Calculated properties

Crystal & Space group & System & experiment & Functional & Remark & Result \\
\hline
alpha-tetrathiafulvalene (C6H4S4) & P21/c & at 1 GPa & - & CAM-B3LYP & - & theoretical bandgap 5.02 eV \\
rhombohedral Co2 Fe3 In3 & R3m, No. 160 & - & - & DFT-r2SCAN & - & enthalpy of formation 0.23 eV atom⁻¹ \\
cubic ordered GaSb$_{0.125}$As$_{0.875}$ & F$\bar{4}$3m, No. 216 & V$_{As}^{0}$ center, 24g site at (0.0, 0.25, 0.25), under As-rich conditions & - & DFT-r2SCAN & - & formation energy without structural relaxation 3.88 eV; change in total magnetization 1 μB \\
trigonal Ac1 Fe1 N2 & P3$_{1}$21, No. 152 & - & - & DFT-r2SCAN & - & enthalpy of formation -0.94 eV atom⁻¹ \\
cubic Mo2 O4 Zn1 & Fd$\bar{3}$m, No. 227 & start: HSE06 & - & G0W0@HSE06 & - & bandgap from single-shot GW on top of HSE06 2.78 eV; smallest same-spin direct gap from G0W0 on top of HSE06 2.80 eV; CBM spin splitting ΔE$_{CBM}$ (G₀W₀/HSE06) 0.00 eV; VBM exchange splitting ΔE$_{ex}$ (G₀W₀/HSE06) 0.00 eV \\
tetragonal As1 Fe1 N1 Th1 & P4/nmm, No. 129 & - & - & DFT-r2SCAN & - & electric field gradient (EFG) V$_{zz}$ at thorium nuclei 25.5 ×10²¹ V/m²; quadrupole asymmetry parameter for thorium 0.15; size of the Th NMR quadrupolar coupling C$_{Q}$ 1916 MHz; highest pure quadrupole resonance frequency of thorium 572 MHz; electric field gradient (EFG) V$_{zz}$ at iron nuclei 2.06 ×10²¹ V/m²; quadrupole asymmetry parameter for iron 0.45 \\
trigonal As6 Bi1 Rb3 Se12 & P$\bar{3}$, No. 147 & - & - & PET-OMat-S (machine-learned potential) & - & enthalpy of formation -0.44 eV atom⁻¹ \\
monoclinic As4 Ca1 Y2 Zr1 & P2/m, No. 10 & La$_{Ca}$ center, 1/4 substitution & - & HISS & - & density of states N(E) averaged over approximately E$_{F}$ ± 0.4 eV 0.105 states/eV per atom \\
CoSnTeO6 & P-31c & - & - & r²SCAN+U & - & electron DOS effective mass 0.31 m_e; effective density of states for electrons at T = 300 K 4.3e+18 per cm³; energy difference from the first conduction band to the next with the same spin 1.52 eV; hole effective mass 7.1 m_e; effective hole mass for density of states calculations 10 m_e; N$_{v}$ at 300 K 8.4e+20 per cm³ \\
wurtz-stannite Cu$_{2}$ZnSiS$_{4}$ & - & Si$_{Zn}$ center & - & DFT-HSE06 & further charges may be stable & (2+/+) CTL above the VBM 0.90 eV; (2+/+) CTL below the CBM 1.77 eV; (+/0) CTL above the VBM 0.96 eV; (+/0) CTL below the CBM 1.70 eV; (0/2-) CTL above the VBM 2.38 eV; (0/2-) CTL below the CBM 0.29 eV \\
8H-SiC & - & +1.5% strain applied along the [0001] axis & unstrained SiC (8-layer polytype, P63mc): volume 10.34 Å³/atom (diffraction) & PET-MAD-S 1.6 (machine-learned potential) & - & cell volume per atom 10.5 Å³/atom \\
rhombohedral Bi2 Mn1 Te4 & R$\bar{3}$m, No. 166 & - & - & r²SCAN+rVV10 & - & incompressibility 33 GPa \\